Simulation summary

Formula  Space group  System  Functional  Remark  Result  experiment
Ag2InAlS2Se2  #5  -  PET-OMat-S (machine-learned potential)  -  modulus of rigidity (Hill average) 16.73 GPa; Young's modulus (Voigt–Reuss–Hill average) 45.24 GPa; VRH Poisson's ratio 0.352; longitudinal sound speed in the polycrystalline material 3.914 km s⁻¹; polycrystalline transverse sound velocity 1.869 km s⁻¹; θD from elastic constants 213.7 K  -
RbSc2Br6  #12  -  r²SCAN+rVV10 shifted to the HSE06 gap  -  direct-transition absorption onset at α = 10 × 10⁴ cm⁻¹ 1.83 eV; maximum theoretical PV efficiency for a 0.5-micrometer-thick absorber (direct absorption only) 19.6 %  -
Ca2Sb2O7  Fd-3m  -  DFT (r2SCAN)  -  pressure coefficient of the band gap dE_g/dP 65.5 meV/GPa; calculated V(dE_g/dV) -10.7 eV; calculated dE_g^dir/d ln V -10.7 eV; B 164 GPa  Ca2Sb2O7 (Imma): bulk modulus = 154.6 GPa (295 K, high-pressure X-ray diffraction to 9.23 GPa)
Tm2Ni2Al  #71  -  DFT (r2SCAN)  -  rms atomic displacement of thulium per Cartesian direction at 298 K 0.085 Å; rms atomic displacement of nickel per Cartesian direction at 298 K 0.091 Å; rms atomic displacement of aluminum per Cartesian direction at 298 K 0.083 Å  -
Hf3InP  #63  -  MACE-MPA-0 (machine-learned potential)  -  incompressibility 102 GPa  -
cubic Rb2S(111)/orthorhombic AlInN2(010) [wurtzite (10-10)] junction  -  -  r²SCAN+rVV10  -  ideal work of separation (W_sep) 0.70 J/m²; shortest nearest-neighbor distance across the interface 2.53 Å; dipole potential step across the interface -1.46 eV  -
TiFeCuAl  #216  -  r²SCAN + SOC  -  orbital moment of Cu for c-axis magnetisation 0.004 Bohr magnetons; m_orb(Cu) for M ∥ a 0.001 Bohr magnetons  -
Bi2Ge3Se6  #160  -  r²SCAN+rVV10  without LO-TO splitting  ω_max(Γ) 227 cm⁻¹  -
Y2Co  #12  -  DFT (r2SCAN)  -  mean Bader effective charge QB of Y 1.04 e; mean Bader effective charge QB of Co -2.07 e  -
Cs4Ta2S11  #29  -  r²SCAN+rVV10  -  n-type DOS effective mass 3.0 m₀; CB effective density of states at 300 K 1.3e+20 per cm³; E_CB2 − E_CB1 0.00 eV; effective mass of holes 13 m₀; m*_DOS,h 10 m₀; valence band effective density of states Nv at 300 K 8e+20 per cm³  -
Ba2AgAuO4  C2/m  +1.12% shear strain between [100] and [001]  hybrid DFT (HSE06)  -  calculated energy gap 2.2 eV  -
Y2AgSe  #63  -  DFT (r2SCAN)  -  EFG Vzz (Ag) -12.3 ×10²¹ V/m²; Ag quadrupolar asymmetry parameter ηQ 0.09; EFG Vzz (Se) -2.69 ×10²¹ V/m²; Se quadrupolar asymmetry parameter ηQ 0.50  -
Ti3Co2Rh  #123  -  DFT (r2SCAN)  -  absorptive part of the interband relative permittivity at 0.5 eV 55; absorptive part of the interband relative permittivity at 0.75 eV 36; absorptive part of the interband relative permittivity at 1 eV 28; absorptive part of the interband relative permittivity at 1.25 eV 22; absorptive part of the interband relative permittivity at 1.5 eV 16; absorptive part of the interband relative permittivity at 2 eV 17  -
CsNb2PS10  #7  -  r²SCAN+rVV10 shifted to the HSE06 gap  -  calculated onset–gap separation (E_onset − E_gap) 0.08 eV; direct-transition absorption onset at α = 10 × 10⁴ cm⁻¹ 3.24 eV; direct optical absorption coefficient α at λ = 589 nm 0.00 per μm; maximum theoretical PV efficiency for a 0.5-micrometer-thick absorber (direct absorption only) 10.8 %  -
Zr3Si0.75As0.25  P42/n  random alloy  DFT (r2SCAN)  -  enthalpy of mixing -4.0 meV atom⁻¹; symmetric Margules parameter W -0.085 eV per shared site; mass density 6.29 g/cm^3; volume in excess of the Vegard's law prediction 0.0 %  -
Ti2Ta3Mo4  #139  -  DFT (LDA)  -  net magnetization 0.0 Bohr magnetons per atom  -